Calculated properties

We ran HISS on ScNi4Cu (F-43m) (remark: without LO-TO splitting) and found that its highest optical phonon frequency at Γ is 397 1/cm.

We ran DD-RSH-CAM with spin-orbit coupling on BiZn₂O₂(PO₄) (#62) and found that its calculated Eg is 5.84 eV.

When NH₄I₃ (#62) is calculated with r2SCAN+rVV10, the formation energy per atom is -0.39 eV/atom. In experiments on it, the formation enthalpy is -216 kJ/mol (orthorhombic).

We ran PBEsol+DMFT at 600 K with a fixed double counting on Fe₇Ni₃ (#123) (double counting: fixed, bands: pbesol, kelvin: 600) and found that its magnetic-ion PDOS normalized to the total DOS at the poorer DMFT gap edge (0 when the gap is absent or determined by a wide band) is 0.00 %.

We ran r2SCAN meta-GGA on Ca₃Mg₇Ag₄ (#12) and found that its cell volume per atom is 23.8 Å^3/atom.

We ran PBE+U on ZnWO4 (P2/c) (remark: without LO-TO splitting) and found that its highest optical phonon frequency at Γ is 861 1/cm. In the lab, it shows a highest zone-centre phonon of 906 cm⁻¹ (Raman spectroscopy).

When La₃NOS₂ (#12) is calculated with SevenNet-l3i5+D3(BJ) (machine-learned potential), the VRH shear modulus G is 30.83 GPa, the modulus of elasticity (Hill average) is 79.34 GPa, the isotropic Poisson ratio (VRH) is 0.287, the polycrystalline P-wave velocity is 4.293 km s⁻¹, the S-wave velocity of the polycrystalline material is 2.348 km s⁻¹ and the Debye temperature from elastic constants is 279.6 K.

When Ca₂OsN₄ (#4) is calculated with r2SCAN shifted to the HSE06 gap, the calculated absorption onset relative to the band gap is 0.13 eV, the E_onset (direct absorption, α = 10/μm) is 3.33 eV, the direct absorption coefficient at 589 nm is 0.00 per μm and the ideal solar cell efficiency η (thickness L = 0.5 μm, direct absorption) is 7.9 %.

We ran r2SCAN meta-GGA on Au₂AgSb (#26) and found that its product of resistivity and electron mean free path along the least favourable axis is 13.6 ×10⁻¹⁶ Ω m².

We ran strained cells' levels (r2SCAN, without spin-orbit coupling) on InS (#194) and found that its hole deformation potential is 2.6 eV.

We ran r2SCAN meta-GGA on Ca₃Mg₄Ga₄ (#71) and found that its ħω_p is 3.9 eV, its Fermi velocity vF (rms) is 0.49 ×10⁶ m/s, its D(EF) including both spins is 0.57 per eV per atom, its electron-phonon interaction constant λel-ph is 0.43, its electron-phonon coupling parameter for transport is 0.45 and its phonon energy at which the cumulative transport electron-phonon coupling reaches half its total is 13 meV.

When C₁₃H₁₃F₂IN₂ (#2) is calculated with r2SCAN+rVV10, the average C Bader charge is 0.23 e, the average H Bader charge is 0.06 e, the average N Bader charge is -1.30 e, the average I Bader charge is 0.23 e and the average F Bader charge is -0.69 e.

When Sc₄BN₅ (#40) is calculated with r2SCAN meta-GGA, the cell volume per atom is 11.0 Å^3/atom.

We ran r2SCAN meta-GGA on Hf₂Al (#194) and found that its average interband ε₂ between 800 and 2500 nm is 23.

When C8H7ClO3 (P21) is calculated with r2SCAN+rVV10, the energy above the ground-state hull is 232 meV/atom, the cohesive energy (E_coh) is 4.99 eV/atom and the volumetric mass density is 1.60 g/cm3.

When ordered Ga₁.₅Al₀.₅NSb (#160) is calculated with r2SCAN meta-GGA, the lowest Γ-point phonon frequency excluding acoustic modes (imaginary reported as negative) is 37.87 1/cm.